Task: estimate the r2SCAN+U+rVV10 shifted to the HSE06 gap result for Rb3NaCo2Br8 (P-3m1).
Answer: onset of direct absorption at 1 per μm 4.25 eV, computed onset above band gap 0.13 eV, onset of direct absorption at 10 per μm 4.51 eV, direct absorption at 589 nm 0.00 per μm and efficiency of an ideal solar cell 0.5 μm thick by direct absorption 0.0 %

Q: What does r2SCAN+rVV10 give for Ta2CTeS (P3m1)?
A: The elastic constant (C11) is 261 GPa, the elastic constant (C12) is 53.4 GPa, the elastic constant (C13) is 19.6 GPa, the elastic constant (C33) is 81.2 GPa, the elastic constant (C44) is 23.4 GPa and the elastic constant (C14) is 0.7 GPa.

Experiment gives Ba2LaRuO6 (P-1) an ordered moment of 1.96 μB (powder, for Ru, neutron diffraction).
Q: What does vdW-DF-cx give for Ba2LaRuO6 (P-1)?
A: The largest spin moment on one atom is 1.871 μB.

Task: estimate the r2SCAN+rVV10 result for BaRhBiSb (P4/nmm).
Answer: mean Bader charge (Ba) 1.26 e, mean Bader charge (Rh) -0.58 e, mean Bader charge (Bi) -0.55 e and mean Bader charge (Sb) -0.14 e

Task: estimate the r2SCAN meta-GGA result for MgZr2Cu2 (P4/mbm).
Answer: shear modulus 34.1 GPa, Young's modulus 92.3 GPa, Poisson ratio 0.35, density 6.14 g/cm³, hydrostatic bulk modulus 106 GPa and universal anisotropy index 1.9

Task: estimate the r2SCAN+rVV10 result for CuTiPS5 (P-1).
Answer: elastic constant (C44) 8.3 GPa, elastic constant (C55) 21.3 GPa, elastic constant (C66) 5.4 GPa, elastic constant (C14) 1.8 GPa, elastic constant (C15) 0.1 GPa and elastic constant (C16) 0.5 GPa

Task: estimate the r2SCAN+SOC result for ZrV2Ga4 (I4/mmm).
Answer: magnetic anisotropy energy -0.060 meV per magnetic atom

Task: estimate the r2SCAN meta-GGA result for RaCuP2O7 (P-1).
Answer: electron mass (along a) 9.1 m_e

Q: What does r2SCAN+rVV10 give for GaAl2Te3 (C2/m) (T/K = 300)?
A: The frequency below which heat is carried (50%) is 38 cm-1 and the frequency below which heat is carried (90%) is 80 cm-1.

Q: What does r2SCAN meta-GGA give for CaAu3AlSn (C2/c)?
A: The mean Bader charge (Ca) is 1.45 e, the mean Bader charge (Au) is -1.28 e, the mean Bader charge (Al) is 1.93 e and the mean Bader charge (Sn) is 0.45 e.

Q: What does r2SCAN+U give for CuRh2O6 (P4_2/mnm)?
A: The net moment is 0.00 μB/atom.

Q: What does r2SCAN meta-GGA give for Ag8AuF6 (P-3)?
A: The nearest neighbours (Ag–F) is 2.34 Å and the nearest neighbours (Ag–Au) is 2.77 Å.